Sc$_{4}$C$_{2}$SbTe [P$\bar{6}$m2] | r2SCAN+SOC (remark: doubtful: it includes the strain energy of another functional's geometry) | formation energy -0.98 eV/atom
B2 PdCu [Pm$\bar{3}$m] | OFR2 | formation energy -0.11 eV/atom [measured: formation enthalpy = -25.3 kJ/mol]
Zr$_{2}$PtCo$_{3}$Ge$_{4}$ [P$\bar{4}$m2] | HSE06 | formation energy -0.45 eV/atom
MgCd$_{2}$Se$_{3}$ [Cmc2$_{1}$] | PBEsol | formation energy -0.78 eV/atom
Sc2AgAu3 [P4mm] | r2SCAN | formation energy -0.75 eV/atom
bismuth indate [Pna2$_{1}$] | r2SCANh | formation energy -1.51 eV/atom
MnOs [P$\bar{6}$m2] | r2SCAN | formation energy 0.01 eV/atom
Ba(Fe$_{x}$Ir$_{1-x}$)$_{2}$P$_{2}$ (x = 0.75) [I4/mmm], randomly substituted solid solution | r2SCAN | formation energy -0.84 eV/atom
BeMg$_{2}$Zn$_{2}$SeTe$_{4}$ [Cm] | optPBE-vdW (remark: doubtful: it includes the strain energy of another functional's geometry) | formation energy -0.66 eV/atom
La$_{2}$TaNbO$_{8}$ [P2] | MACE-MPA-0 (machine-learned potential) | formation energy -3.35 eV/atom
YPd$_{5}$Au$_{2}$ [Pbam] | r2SCAN | formation energy -0.50 eV/atom
Tl$_{2}$HgI$_{8}$ [C2/m] | r2SCAN+rVV10 | formation energy -0.28 eV/atom